DFT results

DFT (PBEsol) predicts that Mo2WIr3AlGe2 [Pm] has a density of electronic states g(E) within roughly 0.2 eV on either side of the Fermi level of 1.020 states/eV per atom.

r2SCAN meta-GGA gives ordered CrAs0.5P0.5 [No. 59] a nearest-neighbour Cr–P distance of 2.43 Å and a nearest-neighbour Cr–As distance of 2.57 Å.

r2SCAN meta-GGA predicts that K4HF3 [Pm-3m] has a me* (DOS) of 0.98 m_0, an electron effective density of states (Nc) at 300 K of 2.4e+19 per cm³, an energy difference between the first and second conduction bands of 1.08 eV, a hole mass of 1.4 m_0, a DOS effective mass m*_DOS (holes) of 1.3 m_0 and an effective DOS Nv (T = 300 K) of 3.8e+19 per cm³.

an estimate of Ce³⁺'s light (PBEsol ΔSCF and a learned potential's force constants, scaled to measurement) gives CaAl2SiO6 [No. 14] an estimated photon energy of 5d → 4f emission from trivalent cerium of 3.27 eV.

r2SCAN meta-GGA predicts that CrPd2Si3 [No. 26] has an electric field gradient (EFG) Vzz at chromium nuclei of -2.90 ×10²¹ V/m², a Cr quadrupolar asymmetry parameter ηQ of 0.31, a size of the Cr NMR quadrupolar coupling CQ of 10.5 MHz and a highest-frequency Cr NQR line of 5.34 MHz.

r2SCAN+U predicts that Mn3Ti3Sb2O16 [No. 1] has an effective DOS Nv (T = 300 K) of 2.3e+20 per cm³, a VB1–VB2 splitting in the spin channel of the VBM of 0.02 eV and a depth of the opposite-spin valence-band top below the VBM of 1.41 eV.

HSE06 hybrid DFT predicts that NdCoSb2 [No. 129] (remark: 4f levels left out) has a theoretical band gap of 0.0 eV.

r2SCAN meta-GGA predicts that Cs3CrH6 [No. 225] has an avg. spin mag. moment per Cr (own + induced) of 3 μB.

r2SCAN meta-GGA gives Mg2AgAu [No. 225] a real part of the dielectric function at 633 nm of -16 and an ε2 at 633 nm of 24.

r2SCAN with HSE06 band edges gives a bismuth vacancy (V_Bi) in BiCoSe [No. 198] a zero-phonon line (ZPL) for electron capture at q = +3 of 0.60 eV.

r2SCAN meta-GGA predicts that In2ZrF6 [No. 164] has a bulk-to-shear modulus ratio of 1.33, a longitudinal sound velocity vL of 2.54 km s⁻¹, a transverse acoustic velocity of 1.56 km s⁻¹, a Debye sound velocity vD of 1.72 km s⁻¹, a Debye temperature TD of 185 K and a lower limit of lattice thermal conductivity of 0.41 W/(m K).

HSE06 hybrid DFT predicts that NaMnAs [No. 129] has a theoretical band gap of 1.6 eV.

PBEsol+SOC predicts that UHg2 [No. 191] (remark: doubtful: differences from other cells or methods may come from unequal k-meshes, smearings or other settings) has a magnetization M of 1.0 Bohr magnetons per atom.

MACE-MPA-0 (machine-learned potential) gives CaF2-type nickel disilicide ((110) in-plane biaxial strain of +2.25%) an elastic strain energy of 8.554 meV atom⁻¹ and an average of the two in-plane principal stresses (tension taken as positive) of 4.345 GPa.

r2SCAN+rVV10 with HSE06 band edges gives BaSnO3 (100) [Pm-3m] covered by LaOF (001) [P4/nmm] a valence-band offset (LaOF minus BaSnO3) of 0.965 eV and a conduction-band offset (LaOF minus BaSnO3) of 4.77 eV.

r2SCAN+rVV10 predicts that NiGe (001) [Pnma] on top of NiSi (001) [Pnma], lattice match 3 has an ideal work of separation (W_sep) of 4.20 J/m2, a shortest interatomic distance across the interface of 2.26 Å and a Φ(NiGe) − Φ(NiSi) of 0.112 eV.

r2SCAN meta-GGA gives Rb2PbHgO4 [No. 5] a me* (DOS) of 0.64 m_0, an electron effective density of states (Nc) at 300 K of 1.3e+19 per cm³, an energy difference between the first and second conduction bands of 3.03 eV, a hole mass of 3.1 m_0, a DOS effective mass m*_DOS (holes) of 4.5 m_0 and an effective DOS Nv (T = 300 K) of 2.4e+20 per cm³.

r2SCAN meta-GGA gives CuSb3(PO4)6 [No. 146] an effective DOS Nv (T = 300 K) of 9.9e+20 per cm³, a VB1–VB2 splitting in the spin channel of the VBM of 0.00 eV and a depth of the opposite-spin valence-band top below the VBM of 0.09 eV.

AM05 gives 6H-zinc sulfide a V/N of 19 A^3/atom. In experiments on ZnS (16-layer polytype, P63mc), the volume is 19.78 Å³/atom (diffraction).

r2SCAN with spin–orbit coupling gives SrMgBiF [No. 129] (remark: The undoped crystal's own electrons and holes change the coefficient by 10 μV/K or more up to 10¹⁸ per cm³ at 900 K, and the second set's often at heavier doping and lower temperature too. Those values hang on the gap, and on giving electrons and holes the same relaxation time. r2SCAN usually makes a gap too narrow. HSE06 gives these bands a gap of 0.78 eV) a Seebeck coefficient at zero doping and T = 600 K of -107 μV/K and a Seebeck coefficient at zero doping and T = 900 K of -77 μV/K.

the study of a defect (r2SCAN, against HSE06's band edges) gives a hydrogen interstitial (H_i) in Si2BP [No. 122] a defect formation energy E_f (EF at midgap, most favorable chemical potentials) of 1.76 eV.

HSE06 hybrid DFT predicts that WMo [Fd-3m] (remark: doubtful) has a mean Fermi velocity ⟨vF⟩ of 5.418 10⁵ m/s.

r2SCAN meta-GGA gives SrCa2LaIr [Cmcm] a formation enthalpy of -0.4 eV per atom.

DFT (PBEsol) gives Cu10AlPt [P-62m] (on the lattice of Cu10AlIn) a density of electronic states g(E) within roughly 0.4 eV on either side of the Fermi level of 0.370 states/eV per atom.